Computed values

RhGa3 (P42/mnm); r2SCAN+D4; average volume per atom: 17 A^3/atom [measured: RhGa3 (Cmc21): volume 15.56 Å³/atom (diffraction)]